DFT results

## ordered Sn0.25Ge0.75I2 [R-3m], nanosheet, 3-layer slab
LDA results
cleavage energy Ecl: 0.14 J/m2

## SbSeI [R-3m]
rev-vdW-DF2 results
calculated monolayer Eg,dir − Eg: 0.34 eV
single-layer E_vac − E_VBM (E_vac − EF for a metal): 5.80 eV
work function difference ΔΦ between the two faces of a free-standing layer: 0.02 eV
calculated bulk-to-monolayer band-gap widening: 0.50 eV
net sheet magnetisation of a free-standing layer: 0 μB per nm²

## MoAu [Pm-3m]
PBE results
near-Fermi-level density of states (DOS, window half-width ≈ 0.4 eV): 1.417 states/eV per atom
ΔE_mix vs. Im-3m Mo and Im-3m Au: 589.1 meV/atom

## K4I3F [Pm-3m]
PET-OMAD-S (machine-learned potential) results
volume per atom: 39.0 Å3/atom

## NaYO2 [R-3m]
PET-OMAD-S (machine-learned potential) results
volume per atom: 13.7 Å3/atom
measured: NaYO2 (C2/c): volume = 13.62 Å³/atom (diffraction)

## Mg2PdCd [Fm-3m]
r2SCAN, for the best-conducting or the mean polarisation results
Epl of the lowest plasmon mode (best-conducting or average polarization): 11.11 eV

## GeSi2C2Sn [Imm2]
PET-OMAD-S (machine-learned potential) results
min. optical phonon freq. at Γ (imag. as negative): 77.03 1/cm

## SrBiAsO6 [P312]
r2SCAN results
calculated smallest direct gap: 2.34 eV

## Hf2CN [Fd-3m]
r2SCAN results
crystal density: 13.19 g/cm3
formation energy with respect to competing phases: -5 meV/atom
cohesive energy: 7.84 eV per atom
total density of states (TDOS) at EF: 0.22 per eV per atom

## Hf2Au [I4/mmm], under biaxial strain of +1.6% in the (001) plane
PBE+rVV10L results
volume per atom: 20.5 Å3/atom
measured: unstrained Hf2Au (I4/mmm): volume = 20.19 Å³/atom (diffraction)

## VPS3 [C2/m]
r2SCAN+rVV10 results
crystal density: 3.07 g/cm3
formation energy with respect to competing phases: -44 meV/atom
cohesive energy: 4.33 eV per atom

## ScNi [Pm-3m], under 12 GPa
PET-OMAD-S (machine-learned potential) results
longitudinal sound velocity vl (polycrystalline): 6.103 km s⁻¹
polycrystalline transverse sound velocity: 2.976 km s⁻¹
Debye temperature from elastic constants: 414.1 K

## B2AsSb [R3m], ε_[0001] = -3%, uniaxial
PBEsol results
bulk modulus K: 130 GPa

## LaBi2O3 [P-3m1]
r2SCAN+rVV10 results
net magnetization: 0.00 μB per atom

## BaTiF6 [R-3m], lattice parameters set to BaGeF6 values
PBEsol results
Voigt–Reuss–Hill shear modulus: 29.33 GPa
polycrystalline Young's modulus (Hill): 76.96 GPa
C11: 115.5 GPa
C12: 50.40 GPa
C13: 34.94 GPa

## La2ZnSi3 [P-6m2]
r2SCAN results
crystal density: 5.39 g/cm3
cohesive energy: 4.64 eV per atom
total density of states (TDOS) at EF: 0.20 per eV per atom

## SnTe [Cmc2_1]
r2SCAN+rVV10 results
crystal density: 6.34 g/cm3
formation energy with respect to competing phases: 18 meV/atom
cohesive energy: 3.25 eV per atom
measured: SnTe (Fm-3m): density = 6.45 g/cm³ (298 K), cohesive energy = 568 kJ/mol (heats of formation)

## La4Fe3O12 [R-3]
r2SCAN+U results
crystal density: 6.72 g/cm3
formation energy with respect to competing phases: 60 meV/atom
total density of states (TDOS) at EF: 0.18 per eV per atom

## RbIr2B2 [I4/mmm]
r2SCAN results
crystal density: 8.44 g/cm3
cohesive energy: 5.79 eV per atom
total density of states (TDOS) at EF: 0.23 per eV per atom

## Ir2FeAl [Fm-3m]
r2SCAN results
r.m.s. velocity on the Fermi surface: 4.59 10⁵ m/s

## AuSnAs [P2_13]
isotropic Eliashberg theory in PBEsol results
superconducting critical temperature Tc from the isotropic Eliashberg equations: 0.0 K

## MnAg4 [P-3m1], transition: Néel
PBE force theorem results
Curie-Weiss temperature ΘCW from force-theorem exchange parameters: -72 K

## NaBr [Fm-3m], lattice parameters set to NaCl values
HSE06@PBE results
calculated Eg^dir: 5.966 eV
measured: unstrained NaBr (NaCl structure, Fm-3m): band gap = 7.5 eV

## ZnSe
a calculation of effective masses (r2SCAN on HSE06's structure, without spin-orbit coupling) results
smallest principal effective mass of holes: 0.67 m_e
hole effective mass in the heaviest direction: 0.67 m_e
separation ΔE between the top valence band and the next lower band at the hole band edge: 0.00 eV
minimum CB to CB+1 separation ΔE_min around the CBM: 4.39 eV
closest approach in energy of the top valence band to the next lower band around the VBM: 0.00 eV
measured: hole mass = 0.6 m_e (zincblende, 300 K)

## ZrTiAl4 [R-3m]
r2SCAN results
crystal density: 4.08 g/cm3
cohesive energy: 4.61 eV per atom
total density of states (TDOS) at EF: 0.212 per eV per atom

## TlBa2PaO6 [R-3]
r2SCAN results
volume per atom: 16.6 Å3/atom

## rock-salt LaS
PBEsol results
near-Fermi-level density of states (DOS, window half-width ≈ 0.2 eV): 0.558 states/eV per atom
⟨vF⟩: 7.068 10⁵ m/s
free-carrier plasma energy averaged over all directions: 5.870 eV
ρ0λ averaged over transport directions: 10.91 10⁻¹⁶ Ω m²

## Mg2Zn3Se5 [R3m]
r2SCAN, with polar phonons by Feynman's polaron results
electron large-polaron effective mass: 0.172 m_e
phonon-renormalized hole mass (Fröhlich polaron): 1.990 m_e

## Ag, under biaxial strain of +1.5% in the (001) plane
revPBE results
near-Fermi-level density of states (DOS, window half-width ≈ 0.2 eV): 0.275 states/eV per atom
⟨vF⟩: 14.08 10⁵ m/s
free-carrier plasma energy averaged over all directions: 8.977 eV
Drude ħω_p (ab-plane component): 8.982 eV
ωp ∥ c: 8.968 eV
ρ0λ averaged over transport directions: 8.812 10⁻¹⁶ Ω m²
measured: unstrained Ag (Fm-3m): plasma energy = 9.2 eV (optical constants), plasma energy = 9.02 eV (Drude fit to optical data), plasma energy = 9.2 eV (Drude plasma energy)

## Ba2BeCl6 [Fm-3m]
r2SCAN+rVV10 results
formation energy: -2.49 eV per atom

## Ba2Cd(BO3)2 [C2/m]
r2SCAN results
elastic shear modulus: 36 GPa
Young's modulus E: 95 GPa

## SbAsO3 [P2_1/c]
r2SCAN results
high-frequency dielectric constant: 4.09